crystal; space group; case; experiment; functional; result
trigonal LiTl2FeCl6; P-3m1, No. 164; -; -; r2SCAN+U+rVV10; total magnetic moment per atom 0.00 μB per atom
cubic AlSb; F-43m, No. 216; -; bulk modulus = 58.2 GPa; DFT-PBEsol; compression modulus 54 GPa
tetragonal CsInTe2; I4/mcm, No. 140; -; CsInTe2 (C2/c): volume = 42.56 Å³/atom (293 K, diffraction); hybrid DFT (HSE06); volume per atom 40.9 Å^3/atom
rhombohedral CsTaF6; R3, No. 146; no spin; -; DFT (r2SCAN); volume per atom 19.5 Å^3/atom
HfZrO4; Pc, No. 7; -2% uniaxial strain along [010]; -; HSE06@PBE; theoretical minimum vertical band gap 6.135 eV
AlRuO4; I41md; double counting: following, kelvin: 600; -; PBEsol+DMFT at 600 K, paramagnetic; "energy gap from paramagnetic DMFT 0.3 eV; DMFT long-time local moment along one axis in the paramagnetic state, maximum over sites 2.2 μ_B; largest instantaneous local magnetic moment along one axis from DMFT 2.58 μ_B"
monoclinic Na4MnOF4; Cm, No. 8; -; -; r2SCAN+U; total magnetic moment per atom 0.00 μB per atom
monoclinic IrAsTe2Cl; P21, No. 4; -; -; r2SCAN+D4; "ρ_calc 7.61 g/cm³; energy relative to the most stable decomposition products 132 meV/atom"
Cs2TeBr6; P-3m1; -; Cs2TeBr6 (Fm-3m): optical gap = 1.9 eV (powder, absorption edge); HSE06 with spin-orbit coupling; theoretical VBM–CBM gap 2.43 eV
Li3Ag3Pb2; R3m; -; -; r2SCAN with spin-orbit coupling; mean spin-splitting energy ⟨ΔE⟩ at EF (r²SCAN) 98 meV
hexagonal close-packed Mg; -; -; bulk modulus = 35.6 GPa (polycrystal); DFT-PBEsol; compression modulus 38 GPa
Pt2CuIn; P4/mmm; -; -; DFT-PBEsol; "near-Fermi-level density of states (DOS, window half-width ≈ 0.2 eV) 0.268 states/eV per atom; mean Fermi velocity ⟨vF⟩ 6.200 10⁵ m/s; polycrystalline shear modulus in the Voigt-Reuss-Hill approximation 71.54 GPa; modulus of elasticity (Hill average) 191.6 GPa; second-order elastic constant C11 268.4 GPa; second-order elastic constant C12 161.0 GPa"
cubic LiSr2TcH6; Fm-3m, No. 225; -; -; r2SCAN+rVV10; formation enthalpy -0.61 eV/atom
rhombohedral NaY(CO3)2; R3m, No. 160; -; -; hybrid DFT (HSE06); "theoretical Eg (direct) 5.67 eV; ρ_calc 3.36 g/cm³; energy relative to the most stable decomposition products 84 meV/atom"
rhombohedral Nb2IrNiSi2; R-3m, No. 166; -; -; MACE-MPA-0 (machine-learned potential); compression modulus 134 GPa
monoclinic CsRbAu2; C2/c, No. 15; compare: mixture; -; DFT (LDA); theoretical Kohn–Sham gap in the local-density approximation (LDA) 1.17 eV